Calculated properties

Calculations on Y₂NF₃ in No. 122 with an estimate of Ce³⁺'s light (r2SCAN+U ΔSCF and a learned potential's force constants, scaled to measurement) yield an estimated Ce³⁺ 5d→4f emission energy of 2.95 eV.
Calculations on Ca2BN2H in Pnma with an estimate of Ce³⁺'s light (PBEsol ΔSCF and a learned potential's force constants, scaled to measurement) yield an estimated Ce³⁺ 5d→4f emission energy of 1.95 eV.
With an estimate of Ce³⁺'s light (r2SCAN+U ΔSCF and a learned potential's force constants, scaled to measurement), we obtain for La2Zr2O7 in Fd-3m an estimated Ce³⁺ 5d→4f emission energy of 3.26 eV.
With an estimate of Ce³⁺'s light (PBEsol ΔSCF and a learned potential's force constants, scaled to measurement), we obtain for Ba₂SrH₄(CN₂) in No. 127 an estimated Ce³⁺ 5d→4f emission energy of 1.41 eV.